| crystal | space group | functional | μ<sub>spin</sub>(Os) [μ_B] | experiment |
|---|---|---|---|---|
| rhombohedral Ca<sub>3</sub>LiO<sub>6</sub>Os | R-3c | AM05 | 1.15 | ordered moment = 2.2 μB (for Os, neutron powder diffraction) |